| Element | First ionisation energy (eV) |
|---|---|
| Mn | 7.43 |
| Fe | 7.90 |
| Co | 7.88 |
| Ni | 7.64 |